{"formula": "Ca4Bi6O13", "sg": "Amm2", "lab value": "band gap 2.82 eV (powder, diffuse reflectance)", "xc": "GW (G0W0 from r2SCAN)", "QP weight at the VBM": 0.76, "Z_CBM": 0.81, "calculated SOC-corrected band gap [eV]": 3.20}
{"formula": "CsTl2CeCl6", "sg": "P2_1/c", "xc": "r2SCAN+U", "Ce-site μ_spin magnitude (incl. SOC) [μ_B]": 0.98, "total spin magnetic moment with spin-orbit coupling [μB per formula unit]": 0.99}
{"formula": "Ba2Sb2As", "sg": "Immm", "xc": "r2SCAN+rVV10", "absolute value of the nuclear quadrupole coupling constant of antimony [MHz]": 520, "highest NQR transition frequency for Sb [MHz]": 145, "electric field gradient (EFG) Vzz at arsenic nuclei [×10²¹ V/m²]": -37.0, "asymmetry parameter of the electric field gradient at As": 0.45, "absolute value of the nuclear quadrupole coupling constant of arsenic [MHz]": 278, "highest NQR transition frequency for As [MHz]": 144}
{"formula": "TlAgTeBr6", "sg": "P312", "xc": "r2SCAN+rVV10 shifted to the HSE06 gap", "ordinary refractive index at 589 nm": 2.60, "RI at 589 nm (along c)": 2.55}
{"formula": "VRhGe", "sg": "P4/nmm", "xc": "r²SCAN", "interband contribution to ε2 at 3 eV": 18, "interband contribution to ε2 at 5 eV": 11}
{"formula": "C15 PuPt2", "xc": "PBEsol+SOC", "magnetic moment per atom [μB/atom]": 1.57}
{"formula": "TiMoPtCu", "sg": "Pmmm", "xc": "GGA-PBEsol", "Poisson's ratio (Voigt–Reuss–Hill average)": 0.330, "speed of sound (longitudinal, polycrystalline) [km/s]": 5.296, "isotropic aggregate VS [km/s]": 2.666, "ΘD (elastic) [K]": 368.3}
{"formula": "Sr2Pt5Cu5", "sg": "Pmmm", "xc": "r²SCAN", "interband contribution to ε2 at 0.5 eV": 17, "interband contribution to ε2 at 0.75 eV": 13, "interband contribution to ε2 at 1 eV": 20, "interband contribution to ε2 at 1.25 eV": 35, "interband contribution to ε2 at 1.5 eV": 35, "interband contribution to ε2 at 2 eV": 26}